DFT results

Formula; Symmetry; Case; expt.; Theory; Remark; Result
La2AlO2; I4/mmm; on the lattice of La2InO2; -; hybrid DFT (HSE06); -; computed band-gap energy 0.0 eV
tetragonal ScPd5Te; P4/mmm, #123; -; -; DFT (r2SCAN); -; cell volume per atom 17 Å^3/atom
trigonal Rb2KIrCl6; P-3m1, #164; -; -; r²SCAN+rVV10; -; valence-band separation Ev1 − Ev2 0.00 eV
orthorhombic lanthanum indium oxide; -; In on the La site; -; r²SCAN with HSE06 band edges; -; "charge-state transition level (+1/0) referenced to the VBM 0.47 eV; donor ionization energy (+1/0) 3.83 eV; charge-state transition level (0/-2) referenced to the VBM 3.52 eV; charge-state transition level (0/-2) under the CBM 0.78 eV"
monoclinic Cu2P7; C2/m, #12; hole transport; -; r²SCAN + SOC; The undoped crystal's own electrons and holes change the coefficient by 10 μV/K or more up to 10¹⁸ per cm³ at 900 K, and the second set's often at heavier doping and lower temperature too. Those values hang on the gap, and on giving electrons and holes the same relaxation time. r2SCAN usually makes a gap too narrow; highest power factor normalised by the relaxation time at 300 K 3.8 ×10¹⁰ W/(m K² s)
trigonal RuRh2Pd2; P-3m1, #164; -; -; DFT (r2SCAN); -; "Im ε_inter at ħω = 0.5 eV 193; Im ε_inter at ħω = 0.75 eV 124; Im ε_inter at ħω = 1 eV 96; Im ε_inter at ħω = 1.25 eV 70; Im ε_inter at ħω = 1.5 eV 46; Im ε_inter at ħω = 2 eV 27"
orthorhombic Y3GaC; Imma, #74; -; -; DFT (r2SCAN); -; "single-crystal elastic constant C11 174 GPa; single-crystal elastic constant C12 27.0 GPa; single-crystal elastic constant C13 47.8 GPa; single-crystal elastic constant C22 174 GPa; single-crystal elastic constant C23 43.1 GPa; single-crystal elastic constant C33 158 GPa"
trigonal Na2PdC2; P-3m1, #164; uniaxial strain ε = -3.6% along [0001]; unstrained Na2PdC2 (P-3m1): smallest direct gap 2.09 eV (powder, diffuse reflectance); hybrid DFT (HSE06); -; computed band-gap energy 1.4 eV
monoclinic Kochi's catalyst; C2/m, #12; -; -; r²SCAN+U; -; "Néel temperature TN 7.5 K; MFA critical temperature Tc 18 K; Curie–Weiss temperature -18 K; spin wave (SW) bandwidth WSW 9.2 meV; maximum spin-wave velocity 7.0 km s⁻¹"
beta-carborundum; -; Ge replacing C; -; hybrid DFT (HSE06); -; "charge-state transition level (+2/+1) referenced to the VBM 0.04 eV; charge-state transition level (+2/+1) under the CBM 2.19 eV; charge-state transition level (+1/0) referenced to the VBM 0.48 eV"
tetragonal Hf2Ge; I4/mcm, #140; strained +4.5% in shear between [001] and [110]; -; DFT (r2SCAN); -; "D(E) averaged from about 0.2 eV below to about 0.2 eV above EF 0.328 states/eV per atom; energy relative to the unstrained structure 14.43 meV atom⁻¹; shear component of the stress tensor 5.353 GPa"
trigonal MnGeTeO6; P312, #149; -; -; r²SCAN+U shifted to the HSE06 gap; -; "E_onset (direct absorption, α = 1/μm) 3.96 eV; computed energy difference ΔE (absorption onset minus band gap) 0.74 eV; E_onset (direct absorption, α = 10/μm) 4.75 eV; direct absorption coefficient at 589 nm 0.00 per μm; maximum theoretical PV efficiency for a 0.5-micrometer-thick absorber (direct absorption only) 0.4 %"
wurtzite ZnO; P63mc; -; density 5.66 g/cm³ (300 K); r²SCAN+U; -; "calculated density 5.72 g/cm3; energy above the lowest-energy combination of other phases -971 meV atom⁻¹"
cubic Co2GeS4; Fd-3m, #227; -; -; DFT (r2SCAN); -; "N_3d(EF) of Co in states/(eV·Co atom) 0.62; N_4s(EF) of Ge in states/(eV·Ge atom) 0.063; N_4p(EF) of Ge in states/(eV·Ge atom) 0.11; N_3p(EF) of S in states/(eV·S atom) 0.24"
trigonal MgAl2Si2; P-3m1, #164; -; -; DFT (r2SCAN); -; "G-modulus 39.6 GPa; elastic modulus (E) 99.9 GPa; Poisson's ratio 0.26; calculated density 2.34 g/cm3; K 68.2 GPa; universal elastic anisotropy index 0.43"
monoclinic Cs3GdO3; C2/m, #12; -; -; r²SCAN+rVV10; -; "electron m* at 2° relative to [101] 0.44 m₀; electron m* at 4° relative to [10−1] 0.64 m₀; electron effective mass along the b axis 0.67 m₀"
AgAlP2Se6; C2; -; -; r²SCAN+rVV10 and r²SCAN; -; "highest longitudinal piezoelectric constant e 0.18 C m⁻²; maximum longitudinal piezoelectric strain coefficient 3.0 pC/N; max. shear d coefficient 6.1 pC/N; unsigned hydrostatic piezo coefficient dh 0.4 pC/N; maximum longitudinal piezoelectric voltage coefficient 23.3 mV m/N; square of the maximum thickness-mode electromechanical coupling factor 0.3 %"
rhombohedral CsAg2SbCl6; R3, #146; -; -; r²SCAN+rVV10; -; "electron eff. mass (ab plane) 1.4 m₀; conduction-band effective mass along c 5.4 m₀"
(10-14)-oriented calcite calcium carbonate surface; -; outermost layer O, subsurface CaCO; surface energy 0.23 J/m² (calcite, single crystal, (10-14) face, cleavage); DFT (r2SCAN); -; surface energy 0.5 J m⁻²
glaserite-type K3NaMo2O8; P-3m1, #164; -; -; DFT (r2SCAN); doubtful; harmonic average of the effective mass of holes over crystal directions 3.293 m₀
hexagonal Sc5ZrSn3; P63/mcm, #193; -; -; DFT (r2SCAN); -; "shortest Sc–Sn distance 2.90 Å; Sc–Sc nearest-neighbor distance 3.06 Å; Zr–Zr nearest-neighbor distance 3.06 Å"
tetragonal MoCrPt6; P4/mmm, #123; -; -; DFT (r2SCAN); -; electronic density of states at the Fermi level N(EF) 0.71 per eV per atom
orthorhombic ZrTi2Sb3; Pmc21, #26; -; -; DFT (r2SCAN); -; "logarithmic volume derivative of the magnetic moment 1.15; K 87.1 GPa"
triclinic Na3MgMn2O6; P1, #1; -; -; r²SCAN+U; -; "hole effective mass mh* at 21° from the b* axis 8.5 m₀; hole mass along an axis tilted 23° from [10−1] 17 m₀; hole mass along an axis tilted 15° from [111] 47 m₀"